Computed values

formula  symmetry  case  method  result  experiment
Cu2KSe2  I4/mmm  -  PBE  computed energy gap 0.0 eV  -
TlAg2Sb  P-6m2  -  PBEsol with the coupling to phonons  electronic heat capacity coefficient γel 5.75 mJ/(mol K²)  -
zinc-blende InP  F-43m  -  LDA  average volume per atom 25 A^3/atom  volume = 25.03 Å³/atom (diffraction)
La8C11N22I2  Imm2  -  r2SCAN+rVV10  mass density 4.45 g cm⁻³; decomposition energy (negative if stable) 5 meV atom⁻¹; crystal binding energy relative to isolated atoms 6.28 eV per atom  -
AlAg  R-3m  on the lattice of AlCu  PBEsol  density of states within about 0.2 eV of the Fermi energy 0.304 states/eV per atom; ⟨vF⟩ 8.523 10⁵ m/s; free-carrier plasma energy averaged over all directions 7.674 eV; intraband plasma frequency ωp (E ∥ ab) 7.964 eV; c-axis unscreened plasma energy 7.057 eV; ρ0λ averaged over transport directions 8.626 10⁻¹⁶ Ω m²  -
SnRbI3  Pnma  -  PBE  average volume per atom 45 A^3/atom  volume = 41.84 Å³/atom (diffraction)
HfAgTlTe3  Cmcm  -  r²SCAN  mass density 8.11 g cm⁻³; decomposition energy (negative if stable) 42 meV atom⁻¹; crystal binding energy relative to isolated atoms 3.62 eV per atom  -
MgIn2Se4  Fd-3m  -  HSE06  computed energy gap 1.8 eV  -
Hf3ZrSe8  P2/m  -0.75% biaxial strain in the (100) plane  PBE+D3(BJ)  energy difference ΔE with respect to the unstrained lattice 1.259 meV atom⁻¹; mean in-plane stress (negative in compression) -1.062 GPa  -
CoRuSi2  P4/mmm  -  PBE  enthalpy of formation -0.5 eV per atom  -
Dy2O2BrCl  P4/nmm  -  PBE  enthalpy of formation -3.0 eV per atom  -
InAsF6  R-3  -  r²SCAN  magnetization M 0.0 Bohr magnetons per atom  -
Na2OsTaO6  C2/m  -  r2SCAN+rVV10  mass density 7.51 g cm⁻³; decomposition energy (negative if stable) 13 meV atom⁻¹; crystal binding energy relative to isolated atoms 5.82 eV per atom; electronic density of states at the Fermi level N(EF) 0.06 per eV per atom  -
KRbO  R-3m  -  r2SCAN+rVV10  mass density 3.14 g cm⁻³; decomposition energy (negative if stable) 43 meV atom⁻¹; crystal binding energy relative to isolated atoms 2.66 eV per atom  -
3C-SiC  F-43m  at 9 GPa  GLLB-SC  CBM effective mass 0.30 mₑ  SiC (cubic, F-43m) at ambient pressure: electron mass = 0.345 m_e (average mass at X valley)
tetragonal YC2  I4/mmm  +2.25% shear deformation between [001] and [100]  MACE-MPA-0 (machine-learned potential)  energy difference ΔE with respect to the unstrained lattice 0.170 meV atom⁻¹; shear stress component 0.175 GPa  -
Th2O2Te  I4/mmm  -  r2SCAN+rVV10  maximum magnetic moment on an individual atom 0.03 μ_B; magnetisation μ0M 0.04 T; absolute value of the spin polarization at EF 57 %  -
CrLuSe3  R3c  -  r2SCAN+rVV10, averaged at 300 K  direction-averaged hole mass 0.53 mₑ  -
Sn2BaO5  Cmmm  -  a calculation of effective masses (r2SCAN on HSE06's structure, without spin-orbit coupling)  hole effective mass in the lightest direction 1.62 mₑ; largest principal effective mass of holes 16.87 mₑ; splitting between the top two valence bands at the VBM 0.46 eV; minimum vertical separation between the two lowest conduction bands near the CBM (r2SCAN) 3.22 eV; smallest separation ΔE_min to the next band for near-edge hole states 0.19 eV  -
Cu2CsCl3  Cmcm  -  r2SCAN+rVV10  average volume per atom 24 A^3/atom  volume = 26.32 Å³/atom (diffraction)
Cd3Ca  Pm-3m  wavelength: 532, thickness: 10  PBEsol, for the best-conducting or the mean polarisation  lowest plasmon energy for the most conductive or the average polarisation 7.95 eV  -
Te6ICl2  C2/m  -  r2SCAN+rVV10  magnetization M 0.0 Bohr magnetons per atom  -
4H-GaSe  -  two-dimensional crystal, thickness of 3 layers  SevenNet-0+D3(BJ) (machine-learned potential)  cleavage energy 0.3 J/m2  -
LaNi6Si2  Cmcm  -  r²SCAN  enthalpy of formation -0.4 eV per atom  -